{"formula": "Ag2ZnPdF6", "sg": "P2_1/c, no. 14", "xc": "r2SCAN", "hull distance [meV per atom]": 16, "energy of cohesion [eV per atom]": 3.32, "D_calc [g/cm^3]": 6.21}
{"formula": "Sc5Cu4Au", "sg": "P4/mmm, no. 123", "xc": "r2SCAN", "bandwidth of hyperbolic dispersion [eV]": 0.00, "mean ε2 over 800–2500 nm (interband only, no Drude term)": 22}
{"formula": "ZnSc6S5", "sg": "C2/m, no. 12", "xc": "r2SCAN", "Vzz(Zn) [×10²¹ V/m²]": 0.42, "EFG asymmetry parameter η at the Zn site": 0.34, "Zn quadrupolar coupling magnitude [MHz]": 1.25, "Zn NQR frequency ν_NQR (highest line) [MHz]": 0.368}
{"formula": "Ba6Pb2NF", "sg": "Fm-3m, no. 225", "xc": "r2SCAN+rVV10", "DOS at the Fermi level [per eV per atom]": 0.021}
{"formula": "L12 Pt3Sn", "sg": "Pm-3m, no. 221", "case": "under uniaxial strain of -1% in the [111] direction", "xc": "revTPSS", "mean atomic volume [Å3/atom]": 16, "expt.": "unstrained Pt3Sn (Pm-3m): volume 16.00 Å³/atom (diffraction)"}
{"formula": "PdZn4", "sg": "Cmmm, no. 65", "xc": "r2SCAN", "NN Zn–Zn separation [Å]": 2.46, "shortest Pd–Zn distance [Å]": 2.55}
{"formula": "AgGa6Al5", "sg": "C2/m, no. 12", "xc": "r2SCAN", "Fermi-level DOS projected onto Ag 4d orbitals (per eV per Ag atom)": 0.069, "Fermi-level DOS projected onto Ga 4s orbitals (per eV per Ga atom)": 0.092, "Fermi-level DOS projected onto Ga 4p orbitals (per eV per Ga atom)": 0.26, "Fermi-level DOS projected onto Al 3p orbitals (per eV per Al atom)": 0.17}
{"formula": "TiNb2", "sg": "Cmmm, no. 65", "xc": "PET-MAD-S 1.6 (machine-learned potential)", "remark": "without LO-TO splitting", "highest optical phonon frequency at Γ [1/cm]": 222}